Calculated properties

In experiments on Cd2P3Cl (Cc), the volume is 22.13 Å³/atom (diffraction). Within hybrid DFT (HSE06), Cd2P3Cl [C2/c] is found to have a volume of 22.9 A^3/atom.

Within DFT (r2SCAN), PtGe4 [Ccce] is found to have a volume of 17.8 A^3/atom.

Within DFT (r2SCAN), ZnMoN2 [P63mc] is found to have a volume of 10.5 A^3/atom.

Within DFT (r2SCAN), Ca4Au5In [P4/mmm] is found to have a volume of 22.9 A^3/atom.

C4H5Cl3O3 [P-1] (at 6 GPa) was studied in PET-MAD-S 1.6+D3(BJ) (machine-learned potential), where its volume equals 9.8 A^3/atom.

Cs2ScGaS4 [Fddd] was studied in r2SCAN+rVV10, where its volume equals 31.9 A^3/atom.

As measured, Li2Si2O5 (Ccc2) has a volume of 11.23 Å³/atom (293 K, diffraction). Li2Si2O5 [Ccc2] was studied in DFT (r2SCAN), where its volume equals 11.3 A^3/atom.

Measurements on CsPO2F2 (Pnma) find a volume of 19.26 Å³/atom (diffraction). cesium difluorophosphate [Pnma] was studied in DFT (r2SCAN), where its volume equals 19.1 A^3/atom.

Within PET-OMat-S (machine-learned potential), V3FeAl2C2 [P3m1] ((0001)-plane biaxial strain: +2%) is found to have a volume of 12.0 A^3/atom.

Co6PdNi5 [Immm] was studied in DFT (r2SCAN), where its volume equals 11.1 A^3/atom.

MnPd3Cu [C2/c] was studied in DFT (r2SCAN), where its volume equals 14.3 A^3/atom.

La6N4TeS [C2/m] was studied in MACE-MPA-0 (machine-learned potential), where its volume equals 21.9 A^3/atom.

In experiments on Ag3PS4 (Pmn21), the volume is 21.32 Å³/atom (diffraction). silver thiophosphate [Pmn21] was studied in DFT (r2SCAN), where its volume equals 21.5 A^3/atom.

Within vdW-DF3-opt2, ZnHgTi2O6 [R3] is found to have a volume of 11.3 A^3/atom.

Within r2SCAN+rVV10, Ti3Se7 [P-1] is found to have a volume of 22.1 A^3/atom.

In the lab, TlCl (Pm-3m) shows a volume of 29.68 Å³/atom (diffraction). Within r2SCAN+rVV10, B2 thallium chloride is found to have a volume of 27.3 A^3/atom.

Within DFT (r2SCAN), Pd2Pt3Zn2 [C2/m] is found to have a volume of 14.6 A^3/atom.

Within r2SCAN+rVV10, BaTa3Se6 [P63/mcm] is found to have a volume of 25.9 A^3/atom.

Within PET-OMat-S (machine-learned potential), Ba4SnSiS8 [Pm] is found to have a volume of 29.6 A^3/atom.

AmSe2Cl2 [C2/m] was studied in r2SCAN+rVV10, where its volume equals 30.5 A^3/atom.

PrPd2O4 [I41/a] was studied in DFT (PBEsol), where its volume equals 12.5 A^3/atom.

Within DFT (r2SCAN), Ta4CN [C2/m] is found to have a volume of 13.6 A^3/atom.

Within DFT (PBEsol), In3Ga4Sb3As4 [R3m] ((10-10)-plane biaxial strain: -1%) is found to have a volume of 27.2 A^3/atom.

In experiments on TiO2 (P42/mnm), the volume is 10.39 Å³/atom (diffraction). Within hybrid DFT (HSE06), cubic titanium dioxide [Fm-3m] is found to have a volume of 9.1 A^3/atom.